Computed values

When Ca2AuTe (Cmcm) is calculated with r2SCAN+rVV10, the Fermi-level DOS including spin-orbit effects is 0.46 per eV per atom.
When a dilute V solute in BaAu3Ge (P4/nmm) is calculated with r²SCAN (remark: it replaces Au), the dissolution energy at saturation is 1.02 eV, the volume change ΔV is 1.5 Å³ per solute atom and the solute magnetic moment is 2.5 μ_B.
We ran r²SCAN on a (100)-oriented Fe3AlSi2 surface (P4/mmm) (top layer AlSi2, then 3 Fe) and found that its work function Φ is 4.22 eV.
We ran r²SCAN on Pr4Si3S12 (R3c) (at 300 K) and found that its cubic anharmonic force as a percentage of the harmonic force at classical thermal displacements is 16, its percentage contribution of four-phonon processes to the scattering of heat-carrying phonons is 22 and its 100 × κC/(κP + κC) is 40.
When Tl2Ba2CuO6 (I4/mmm) is calculated with r²SCAN, the V/N is 16.0 Å³ per atom. When Tl2Ba2CuO6 (Cmce) is measured, the volume is 15.87 Å³/atom (diffraction).
When Ti4FeAl2O (P-3m1) is calculated with r²SCAN, the B0 is 135 GPa.
When Na2HgIn3 (Pmm2) is calculated with r²SCAN, the shortest Hg–In bond length is 2.88 Å, the first-neighbor distance r(In–In) is 2.92 Å, the shortest Na–In bond length is 3.32 Å and the shortest Na–Hg bond length is 3.33 Å.
When BiCdO2At (P21/m) is calculated with r2SCAN+rVV10 shifted to the HSE06 gap, the refractive index along the b axis at 589 nm is 2.49, the RI at 589 nm (44° from the c axis) is 2.57 and the refractive index at 589 nm in a direction 36° from the a axis is 2.68.
When a neutral lithium interstitial defect in CoNiCr4S8 (I-4m2) (28-atom cell) is calculated with PBEsol+DMFT, the maximum PM-phase persistent d-shell moment is 2.821 μ_B and the largest unscreened (instantaneous) d-shell local moment is 3.126 μ_B.
We ran r²SCAN on CaLa2Pd9 (R-3m) and found that its Ca 3d PDOS at EF (states/eV/Ca atom) is 0.15, its La 5d PDOS at EF (states/eV/La atom) is 0.39, its La 4f PDOS at EF (states/eV/La atom) is 0.030 and its Pd 4d PDOS at EF (states/eV/Pd atom) is 0.32.
When BaSr2Ge3S9 (P-1) is calculated with r2SCAN+rVV10 shifted to the HSE06 gap, the RI at 589 nm (34° from the c axis) is 2.29, the refractive index at 589 nm in a direction 52° from the a axis is 2.32 and the refractive index at 589 nm in a direction 38° from the a axis is 2.35.
We ran r²SCAN on K2NaPuF8 (I4/mmm) and found that its total magnetic moment per atom is 0.25 μB/atom.
We ran r²SCAN on RaPd2S4 (P21/m) and found that its principal EFG component Vzz at the Ra site is -6.60 ×10²¹ V/m² and its electric field gradient asymmetry η at the radium nucleus is 0.47.
When Sr3Al5 (P63/mmc) is calculated with r²SCAN, the absorptive part of the interband relative permittivity at 0.5 eV is 39, the absorptive part of the interband relative permittivity at 0.75 eV is 35, the absorptive part of the interband relative permittivity at 1 eV is 33, the absorptive part of the interband relative permittivity at 1.25 eV is 31, the absorptive part of the interband relative permittivity at 1.5 eV is 18 and the absorptive part of the interband relative permittivity at 2 eV is 21.
When Suzuki-type Li6MgCl8 is calculated with r²SCAN, the energy above the convex hull is 0.0 meV/atom, the cohesion energy is 3.53 eV/atom and the density ρ is 2.14 g/cc.
We ran r²SCAN on ZrCrMn (Imma) and found that its stiffness matrix element C44 is 62.2 GPa, its stiffness matrix element C55 is 67.9 GPa and its stiffness matrix element C66 is 69.3 GPa.
When a gold substitutional on magnesium in Mg4CdSe5 (P3m1) is calculated with the study of a defect (r2SCAN+rVV10, against HSE06's band edges, with one trapped carrier's self-interaction removed), the defect formation energy (DFE) with EF at the center of the band gap, under defect-favoring growth conditions is 0.88 eV.
We ran HSE on Sr2GeAs2TeO12 (C2/m) and found that its total magnetic moment per atom is 0.00 μB/atom.
When Ga2Al2P3Sb (R3m) is calculated with r²SCAN, the minimum optical phonon frequency ω_min at the Γ point (imaginary modes negative) is 51.52 1/cm.
When a missing oxygen atom in YB3O6 (Ibam) (site 16k at 0.15 0.4 0.15) is calculated with r2SCAN with HSE06 band edges, the zero-phonon line energy E_ZPL for capture of a hole by the defect with charge -1 is 5.99 eV, the dFC (hole capture, initial charge state -1) is 1.97 eV, the mean phonon energy of the q → q + 1 hole-capture transition with q = -1 is 87 meV, the classical barrier ΔEb for non-radiative hole capture in the -1 charge state is 2.04 eV, the PL peak position for radiative hole capture by the -1 charge state is 4.01 eV and the photoluminescence linewidth at 300 K for recombination of a valence-band hole with the defect in charge state -1 is 1.01 eV.
We ran r²SCAN on Hf4NiIr3 (I4/mmm) and found that its V/N is 17.2 Å³ per atom.
We ran HSEsol on a (100)-oriented Cd2Hg2ZnS5 surface (I-4m2) (4.0 Å film) and found that its computed band gap is 2.62 eV.
We ran r²SCAN on Ba2InF7 (P21/c) and found that its energy above the convex hull is 4 meV/atom, its cohesion energy is 4.95 eV/atom and its density ρ is 5.40 g/cc.
When ScZr2P (Cmcm) is calculated with r²SCAN, the unscreened free-carrier plasma energy ħω_p is 2.50 eV, the minimum unscreened plasma energy over polarizations is 1.51 eV, the first (lowest) plasmon energy is 17.09 eV, the plasmonic figure of merit −ε′/ε″ at 633 nm is 0.02, the solar energy absorption of an opaque layer is 47 % and the visible light transmittance of a 10 nm film is 25 %.
When SiO2 (P21/c) is calculated with DSH, the computed minimum direct band gap is 10.88 eV. When SiO2 (P42/mnm) is measured, the optical gap is 8.75 eV (single crystal, 290 K, optical absorption threshold).
We ran r2SCAN+rVV10 with HSE06 band edges on a nitrogen substitutional on sulfur in CdGaSbS (R3m) (in the growth that favours it most) and found that its E_form (EF at midgap) is 1.67 eV.
When CrAlB (Cmcm) is calculated with r²SCAN, the density ρ is 4.91 g/cc, the E_hull (compound itself excluded from the hull) is 1 meV/atom, the cohesion energy is 4.75 eV/atom and the N(EF) is 0.27 per eV per atom.
We ran r2SCAN+rVV10 on a-Al22.2Si7.8B6.2Sr2.7O61 (remark: a learned potential made the glass) and found that its density ρ is 2.889 g/cc, its modulus of elasticity in tension is 92.382 GPa, its average cation coordination number is 4.292, its average distance between bonded atoms is 1.809 Å and its energy of formation from the elements is -3.064 eV/atom.
We ran r²SCAN on Lu5Re2C7 (Cmmm) and found that its avg. Bader vol. (Lu) is 13.0 Å^3, its avg. Bader vol. (Re) is 17.5 Å^3 and its avg. Bader vol. (C) is 12.2 Å^3.
We ran r2SCAN+rVV10 on C2H4F2O6Pb2S2 (C2/c) and found that its unsigned quadrupole coupling constant (QCC) of S is 4.38 MHz, its highest-frequency S NQR line is 2.20 MHz, its principal EFG component Vzz at the F site is -1.33 ×10²¹ V/m² and its electric field gradient asymmetry η at the fluorine nucleus is 0.78.
When the carbon–nitrogen complex (C_B–N_B) in hexagonal BN is calculated with HSE, the complex binding energy ((C_B-N_B)²⁺ formed from C_B¹⁺ + N_B¹⁺, positive = bound) is -1.57 eV, the complex binding energy ((C_B-N_B)¹⁺ formed from C_B¹⁺ + N_B⁰, positive = bound) is -0.21 eV and the complex binding energy ((C_B-N_B)⁰ formed from C_B⁰ + N_B⁰, positive = bound) is 0.60 eV.
We ran r²SCAN on AgMgInSe3 (Cm) and found that its high-frequency dielectric constant ε∞ (r2SCAN) is 6.38.